Simulation summary

SnCd3Se2Te2 in Pm by DFT (LDA) => electronic density of states near the Fermi level (within about 0.2 eV) 0.271 states/eV per atom
TcVCl₆ in P31m, no. 157 by r2SCAN+U => ΔEf -1.25 eV atom⁻¹
LuLi₃K₂O₄ in P1̄, no. 2 by DFT-r2SCAN => density ρ 4.08 g/cm3, formation energy with respect to competing phases 64 meV/atom, cohesive energy Ec 4.42 eV atom⁻¹
titanium in Fm3̄m, no. 225, at 4 GPa by DFT-r2SCAN => electronic density of states near the Fermi level (within about 0.2 eV) 1.504 states/eV per atom, average band velocity magnitude at EF 3.670 10⁵ m/s, Drude plasma energy ħω_p averaged over directions 5.888 eV, direction-averaged resistivity scaling figure of merit (ρ0λ) 5.676 10⁻¹⁶ Ω m²; vs experiment: Ti (P63/mmc) at ambient pressure: plasma energy = 2.52 eV (Drude fit by eye to infrared optical constants)
CsBa3Pb2F11 in Cm, element: F, temperature: 800, vacancies: 0 by PET-MAD corrected by r2SCAN, by classical dynamics => log₁₀ F tracer diffusivity (or upper bound) in the defect-free crystal at 800 K from MD with a DFT-corrected potential -5.09 cm²/s, logarithm of the fluorine ion conductivity (or its upper limit) in the pristine crystal at 800 K -0.17 log₁₀ of S/cm, Arrhenius barrier E_act for F diffusion in the ideal crystal, by MD with a DFT-corrected force field 0.36 eV
LuTe₅ in P4/nmm, no. 129 by r2SCAN+rVV10 => current spin polarization P (majority minus minority) 0.0 %, root-mean-square band velocity at EF 12.57 10⁵ m/s, minimum plasma frequency over all directions 0.53 eV, ρλ product 14.5 10⁻¹⁶ Ω m², (ρλ)_min (best transport axis) 9.7 10⁻¹⁶ Ω m², free-carrier plasma frequency along the direction where it is highest 8.50 eV
4H-SiC:Al,N ([Al] = 10^20.2 cm⁻³, [N] = 10^19 cm⁻³, growth temperature 1600 °C, anion share 1) by HSE06 with charged-cell correction => EA − EV 0.213 eV
ZnPdLa in P6̄2m, no. 189 by DFT-r2SCAN => density ρ 7.89 g/cm3, formation energy with respect to competing phases 12 meV/atom, cohesive energy Ec 3.88 eV atom⁻¹, electronic density of states at the Fermi level N(EF) 0.66 per eV per atom
ZnCu₃Mg₂ in R3̄m, no. 166, wavelength: 633, thickness: 10 by PBE, from the optical spectrum => Drude plasma energy ħω_p 7.45 eV
Al₂NP in R3m, no. 160 by PET-MAD-S 1.6+D3(BJ) (machine-learned potential) => frequency of the lowest Γ-point optical mode (negative values denote imaginary frequencies) 167.3 cm⁻¹
CoSrOS in P6₃mc, no. 186 by DFT-r2SCAN => mean atomic volume 18.5 Å³/atom
Si: the Si(001) surface with 1 C, 1 O and 2 H added, structure ccb472 by PBEsol => energy change from the start -0.44 eV
magnesium silicon arsenide in P4̄2c, no. 112 by DFT-r2SCAN => mean atomic volume 23.4 Å³/atom
FeZrSi in Pnma, no. 62, double counting: fixed, kelvin: 600 by PBEsol+DMFT at 600 K with a fixed double counting, paramagnetic => gap in the paramagnetic DMFT spectral function 0.0 eV, mass enhancement m*/m from DFT+DMFT 2.9, DMFT-calculated electronic heat capacity coefficient per f.u. 35.8 mJ/(mol K²), maximum single-axis long-lived local moment of the paramagnetic phase from DMFT 1.4 Bohr magnetons, maximum DMFT instantaneous local moment √⟨m_z²⟩ 2.11 Bohr magnetons
TiNb₂C₃ in P3̄m1, no. 164 by DFT-PBEsol => basal-plane ρλ 9.314 10⁻¹⁶ Ω m², ρ0λ along c 8.713 10⁻¹⁶ Ω m², Hill-averaged Poisson ratio 0.216, vL (polycrystal) 9.122 km/s, polycrystalline transverse sound velocity 5.489 km/s, Debye characteristic temperature from elastic data 821.2 K
ThTeS in Pnma, no. 62 by an independent-particle absorption spectrum (r2SCAN+rVV10, shifted to HSE06's gap) => absorption onset (α = 1 μm⁻¹) 1.76 eV, independent-particle electronic dielectric constant 10.65, spread in the absorption edge across light polarizations 0.16 eV, calculated absorption onset relative to the band gap 1.05 eV
Mo₂Rb₃Cl₉ in R3m, no. 160 by DFT-PBE => max. atomic moment 1.34 Bohr magnetons, saturation magnetisation μ_0M_s 0.00 T, energy by which FM order is favored over the best competing order -134 meV per magnetic atom
Co₂Na₅F₁₂ in P1̄, no. 2 by r2SCAN+U => density ρ 3.24 g/cm3, formation energy with respect to competing phases 5 meV/atom
Ge₃ZnO₄ in Pmm2, no. 25 by rVV10 => harmonic average of the effective mass of holes over crystal directions 0.833 mₑ
Ga₃As₂Sb in P3m1, no. 156, Sn(Ga) defect (site 1 of 6), Sn doping level: 5.56% by PBEsol+D3 => calculated energy of the lowest unoccupied state relative to the highest occupied state 0.000 eV
CsIF₂ in R3̄m, no. 166 by r2SCAN+rVV10 => calculated lowest direct bandgap 3.11 eV
IrRbCs₂Cl₆ in Cmmm, no. 65 by r2SCAN+rVV10 => density ρ 3.92 g/cm3, cohesive energy Ec 3.48 eV atom⁻¹
beta-LiAsSe₂ by r2SCAN+rVV10 => wavenumber of the lowest optical phonon at the Γ point 67 cm⁻¹, highest optical phonon frequency for q → 0 including the nonanalytic term 301 cm⁻¹
OsSbSe in P21/c by DFT-r2SCAN => calculated Eg 1.24 eV